Calculated properties

1. CsCuMnF6 (space group C2/c): r2SCAN mass density 4.33 g/cm³, ΔE vs. competing phases -2 meV per atom, energy of cohesion 4.08 eV atom⁻¹
2. ReIrAs4 (space group P2_12_12): HSE06 computed electronic band gap 0.0 eV
3. FeRh2Zn (space group Fm-3m): r2SCAN G-modulus 91.2 GPa, Young's modulus 239 GPa
4. rutile MgF2, +1% uniaxial strain along [001]: PET-MAD-S 1.6 (machine-learned potential) energy difference ΔE with respect to the unstrained lattice 0.545 meV per atom, uniaxial stress σ (positive in tension) 1.644 GPa
5. LiCoF6 (space group R-3): r2SCAN+U formation energy -1.9 eV atom⁻¹
6. NbW2 (space group I4/mmm): PET-OMAD-S (machine-learned potential) frequency of the lowest Γ-point optical mode (negative values denote imaginary frequencies) 148.4 cm^-1
7. Pb3Cu2Si2S8 (space group C2): r2SCAN+rVV10 electron band mass 0.72 mₑ
8. CsRbZnO2 (space group C2/m): r2SCAN mass density 4.18 g/cm³, energy of cohesion 3.12 eV atom⁻¹
9. ZnMoTeO6 (space group P2_12_12): r2SCAN+D4 static k value 16
10. YRu4P12 (space group Im-3): r2SCAN+rVV10 volume 15 Å³ per atom
11. Pb4Ta2TeSe3 (space group R3m): r2SCAN+rVV10 volume 26 Å³ per atom
12. Tl3NbO4 (space group I-43m): r2SCAN mass density 7.93 g/cm³, energy of cohesion 4.62 eV atom⁻¹
13. AgCuSn (space group F-43m): revPBE volume 21 Å³ per atom
14. delafossite CuLaO2 (space group R-3m): r2SCAN volume 18 Å³ per atom; vs experimental value: volume 18.10 Å³/atom (diffraction)
15. cubic BaCl2 (space group Fm-3m): LDA hole effective mass m_h* harmonically averaged over directions 1.067 mₑ, modulus of rigidity (Hill average) 14.26 GPa, Young's modulus E in the Hill approximation 38.12 GPa, elastic tensor component C11 62.84 GPa, elastic tensor component C12 26.96 GPa
16. low quartz (SiO2), +3.6% uniaxial strain along [0001]: PBEsol energy difference ΔE with respect to the unstrained lattice 3.961 meV per atom, uniaxial stress σ (positive in tension) 3.050 GPa